Q: What does Boltzmann equation in r²SCAN+U give for α-Cu3V2O8 [P-1] (remark: without scattering by spins)?
A: The ratio of maximum to minimum directional lattice thermal conductivity at room temperature from the Boltzmann transport equation with r2SCAN+U is 2.82, the lattice thermal conductivity along the least conductive direction at room temperature (BTE, r2SCAN+U) is 1.44 W m-1 K-1, the directionally averaged κL at room temperature (BTE, r2SCAN+U) is 2.84 W m-1 K-1 and the average lattice thermal conductivity at room temperature for a grain size of 20 nm (r2SCAN+U) is 1.91 W m-1 K-1.

Q: What does r²SCAN with HSE06 band edges give for an aluminum substitutional on titanium in lead zirconium titanium oxide Pb5ZrTi4O15 [Cmm2] (Wyck. 4e, frac. coords 0 0.1 0.45, defect's lowest-energy growth limit)?
A: The formation energy (charge 0, Fermi level at VBM) is 1.45 eV and the formation energy (charge -1, Fermi level at VBM) is 1.64 eV.

Task: estimate the HSE06 hybrid DFT result for an indium vacancy in indium aluminum nitride InAlN2 [Pmc21].
Answer: (0/-) charge transition level above the VBM 1.37 eV, (0/-) charge transition level below the CBM 1.14 eV, (-/2-) charge transition level above the VBM 1.83 eV, (-/2-) charge transition level below the CBM 0.68 eV, (2-/3-) charge transition level above the VBM 2.35 eV and (2-/3-) charge transition level below the CBM 0.15 eV

Task: estimate the r²SCAN+D3(BJ) result for C2As2F12N2Te4 [P21/c] (at 2 GPa).
Answer: electron effective mass m* 1.54 m₀

Q: What does r2SCAN meta-GGA give for ScAg2Si2 [I4/mmm]?
A: The mean atoms-in-molecules (AIM) basin volume for Sc is 12.5 Å^3, the mean atoms-in-molecules (AIM) basin volume for Ag is 18.4 Å^3 and the mean atoms-in-molecules (AIM) basin volume for Si is 18.9 Å^3.

Q: What does HSE06 with spin-orbit coupling where it matters, over all directions give for Li4YZnP3 [R3m]?
A: The electron effective mass m* is 0.45 m₀.

Task: estimate the r2SCAN meta-GGA result for Sr2AgAuPSb [Cm] (remark: doubtful).
Answer: density of states within about 0.4 eV of the Fermi energy 0.106 states/eV per atom

As measured, RuSb (Pnma) has a volume of 18.15 Å³/atom (diffraction).
Q: What does vdW-DF2 give for the ruthenium antimonide RuSb [Pnma]?
A: The V/N is 21.0 Å3/atom.

Task: estimate the r2SCAN meta-GGA result for Sr3MgSn3 intermetallic [C2/m].
Answer: G-modulus 26.3 GPa, Young's modulus E 63.8 GPa, Poisson's ratio 0.21, D_calc 4.66 g/cc, hydrostatic bulk modulus 36.6 GPa and A^U 0.17

Task: estimate the PET-OMat-S (machine-learned potential) result for the lanthanum yttrium sulfide LaYS2 [R3m].
Answer: lowest zone-center optical phonon frequency (negative if imaginary) 112.6 cm-1

Q: What does r2SCAN meta-GGA give for LaYMg2Au4 intermetallic [R-3m]?
A: The minimum magnesium–gold bond distance d_min is 2.83 Å, the minimum yttrium–gold bond distance d_min is 2.93 Å and the minimum lanthanum–gold bond distance d_min is 3.18 Å.

Q: What does r2SCAN meta-GGA give for the yttrium cobalt antimonide Y4CoSb [P21/m]?
A: The Y 4d partial density of states at the Fermi level per eV per Y atom is 0.46, the Co 3d partial density of states at the Fermi level per eV per Co atom is 0.21, the Sb 5s partial density of states at the Fermi level per eV per Sb atom is 0.010 and the Sb 5p partial density of states at the Fermi level per eV per Sb atom is 0.088.

Task: estimate the r2SCAN meta-GGA result for CrPd9Sn2 intermetallic [P4/mmm].
Answer: V/N 15.6 Å3/atom

Task: estimate the r2SCAN meta-GGA result for Mg7Tl intermetallic [P-6m2].
Answer: D_calc 3.452 g/cc, mean nearest-neighbour distance 3.153 Å, a-axis lattice constant 6.348 Å, c-axis lattice parameter 5.163 Å and mean distance d_avg of the 12 nearest atoms from the Tl site 3.177 Å

Q: What does r2SCAN meta-GGA give for Zr2CoCuSn2 intermetallic [P3m1]?
A: The E_f is -0.47 eV/atom.

Task: estimate the r²SCAN+rVV10 result for the cesium sodium aluminum chloride Cs2NaAlCl6 [Fm-3m].
Answer: mean net atomic charge of Cs from Bader analysis 0.87 e, mean net atomic charge of Na from Bader analysis 0.89 e, mean net atomic charge of Al from Bader analysis 2.48 e and mean net atomic charge of Cl from Bader analysis -0.85 e